Simulation summary

r2SCAN meta-GGA predicts that CsMgCl₃·6H₂O [C2/c] has an electron effective mass along b of 0.48 m_0 and an effective mass of electrons in the plane perpendicular to that direction of 0.49 m_0. r2SCAN + SOC gives conduction-band electrons in NaPb₂IO₆ [P2₁/c] a peak thermoelectric power factor per relaxation time at 300 K of 4.6 ×10¹⁰ W/(m K² s), a peak thermoelectric power factor per relaxation time at 600 K of 13 ×10¹⁰ W/(m K² s) and a peak thermoelectric power factor per relaxation time at 900 K of 19 ×10¹⁰ W/(m K² s). r2SCAN meta-GGA gives Hf₄AuAlN₂ [P6̄m2] a volume-normalized absorption cross section of a small nanosphere in water (400–700 nm) of 15 μm²/μm³ and a volume-normalized absorption cross section of a small nanosphere in water (700–1350 nm) of 4.1 μm²/μm³. r2SCAN with HSE06 band edges gives interstitial lead (Pbᵢ) in Pb₆B₁₀O₂₁ [P1̄] a number of unpaired electrons in the +2 charge state of 0.00, a number of unpaired electrons in the +1 charge state of 1, a number of unpaired electrons in the 0 charge state of 0.00, a number of unpaired electrons in the -1 charge state of 1 and a number of unpaired electrons in the -2 charge state of 0.00. DD-RSH-CAM gives interstitial bismuth (Biᵢ) in rhombohedral bismuth telluride [R3̄m] a (3+/1+) transition level above the valence band of 0.65 eV and a (3+/1+) transition level below the conduction band of 0.07 eV. r2SCANh gives yttrium titanium tantalate [P2₁/c] (remark: without LO-TO splitting) a highest optical phonon frequency at Γ of 876 cm-1. rev-vdW-DF2 predicts that strontium zinc oxysulfide [R3m] has a density of 4.30 g/cm³ and an E_compound − E_competing phases of 58 meV atom⁻¹. r2SCAN meta-GGA gives Ba₂Pt₂In [C2/c] an electron occupation of the 5p subshell per indium atom of 2.5 and a barycentre of the filled part of the In 5p band referenced to the Fermi energy of -2.27 eV. r2SCAN + SOC gives MnNiPd₁₄ [P4/mmm] an anisotropy constant K of -0.52 MJ/m³, an E_MCA of -0.38 meV per magnetic atom and a spin-only saturation magnetization μ₀M_s of 0.49 T. r2SCAN+rVV10 gives C₆H₁₀Cl₂N₂O [P1̄] a second-order elastic constant C44 of 7.1 GPa, a second-order elastic constant C55 of 14.9 GPa, a second-order elastic constant C66 of 10.5 GPa, a second-order elastic constant C14 of 3.2 GPa, a second-order elastic constant C15 of -10.0 GPa and a second-order elastic constant C16 of -3.0 GPa. r2SCAN with HSE06 band edges gives N on O's site in clinoenstatite (MgSiO3) [P21/c] (site 4e at 0.39 0.22 0.51) a zero-phonon energy for electron capture at a centre of charge 0 of 3.87 eV, a relaxation energy E_rel (electron capture, initial charge 0) of 1.38 eV, a mean energy of the phonons coupled to electron capture by a center of charge 0 of 89 meV, a Huang–Rhys factor (lower bound) for electron capture in the 0 charge state of 15.6, a classical barrier for electron capture by multiphonon emission at a center of charge 0 of 1.12 eV and a luminescence peak if a centre of charge 0 captures an electron radiatively of 2.49 eV. r2SCAN meta-GGA predicts that BaCu₂F₈ [C2] has a cell volume per atom of 15.0 Å3/atom. r2SCAN with HSE06 band edges gives Bi on In's site in Bi3InO6 [R-3] (site 3b at 0 0 0.5, in the growth that favours it most) (remark: further charges may be stable) a formation energy (EF = Eg/2) of 0.07 eV. r2SCAN meta-GGA predicts that MoPt₂Ge₃ [Pmc2₁] has an EFG Vzz (Mo) of -3.75 ×10²¹ V/m², an EFG asymmetry parameter η at the Mo site of 0.76, a Mo quadrupolar coupling magnitude of 1.99 MHz and a highest nuclear quadrupole resonance frequency of molybdenum of 0.548 MHz. r2SCAN+rVV10 shifted to the HSE06 gap gives V₃O₇(OH) [P2₁/m] a refractive index n (λ → ∞) of 2.27, a high-frequency dielectric constant ε∞ of 5.13, a n at 589 nm of 2.37, an optical anisotropy Δn in the long-wavelength limit of 0.204, a double refraction for 589 nm light of 0.241 and an Abbe's number of 15. r2SCAN meta-GGA predicts that Ba4AgSn [C2/c] has a ρλ along the worst axis of 160 ×10⁻¹⁶ Ω m². SevenNet-l3i5 (machine-learned potential) gives KIrSe₂ [R3m] a min. optical phonon freq. at Γ (imag. as negative) of 84.27 cm-1. r2SCAN+U+rVV10 gives Ca₃Cu₂O₄Br₂ [I4/mmm] an EFG Vzz (Cu) of -5.76 ×10²¹ V/m², an EFG asymmetry parameter η at the Cu site of 0.00, a Cu quadrupolar coupling magnitude of 30.7 MHz, a highest nuclear quadrupole resonance frequency of copper of 15.3 MHz, an EFG Vzz (O) of 9.99 ×10²¹ V/m² and an EFG asymmetry parameter η at the O site of 0.31. r2SCAN meta-GGA gives Co₂Rh₃NiAl₆ [Pm] a heat of formation of -0.86 eV atom⁻¹. HSE06 hybrid DFT predicts that a fluorine antisite on the oxygen site (F_O) in SbO₂F [Cc] (4a position with (x, y, z) = (0.07, 0.08, 0.75)) (remark: further charges may be stable) has a (1+/0) donor level above the valence band of 3.18 eV and a (1+/0) donor level below the conduction band of 0.05 eV. r2SCAN+rVV10 gives Cu₂CrS₄ [P4̄2m] a bulk modulus of 33 GPa. r2SCAN meta-GGA gives Fe₂Rh₅ZnB₂ [P4/mbm] an EFG Vzz (Fe) of 3.82 ×10²¹ V/m², an EFG asymmetry parameter η at the Fe site of 0.92, an EFG Vzz (Zn) of -0.06 ×10²¹ V/m², an EFG asymmetry parameter η at the Zn site of 0.00, a Zn quadrupolar coupling magnitude of 0.189 MHz and a highest nuclear quadrupole resonance frequency of zinc of 0.057 MHz. DD-RSH-CAM predicts that CuNbO₃ [C2/m] (under biaxial strain of -1.5% in the (100) plane) has a calculated VBM–CBM gap of 3.08 eV. In experiments on unstrained CuNbO3 (C2/m), the band gap is 1.89 eV (powder, diffuse reflectance). r2SCAN meta-GGA gives CoNiGaAs [Pmn2₁] a modulus of rigidity of 73 GPa and an E of 188 GPa.